Formula  Symmetry  System  Theory  Volume [Å³/atom]  experimental value
TaCl4F  I-4  -  r2SCAN+rVV10  26.0  volume = 26.39 Å³/atom (diffraction)
InAl₃P₃As  P3m1  -  MACE-MPA-0 (machine-learned potential)  22.8  -
CuIn  P4/mmm  -  HSE06 hybrid DFT  17.5  -
W2Nb2CN  P3m1  -  OFR2  13.0  -
Ba2PdP  P21/m  -  r2SCAN+rVV10  29.9  -
D8₈ Mn₅Si₃  -  -  HSE06+D3  12.8  volume = 12.38 Å³/atom (diffraction)
SnTa₂Se₄  R3̄m  -  optB86b-vdW  22.6  -
Ag2ZnGa8  C2/m  -  r2SCAN meta-GGA  18.8  -
Sr₃Sn₂Se₅  C2  -  r2SCAN+rVV10  29.5  -
Y₄In₂O₉  Cm  -  r2SCAN meta-GGA  13.3  -
MnAu₈Cu₂  C2/m  biaxially strained by -1.5% in the (100) plane  r2SCAN meta-GGA  16.2  -
Sc3AsN  Cmcm  -  r2SCAN meta-GGA  16.4  -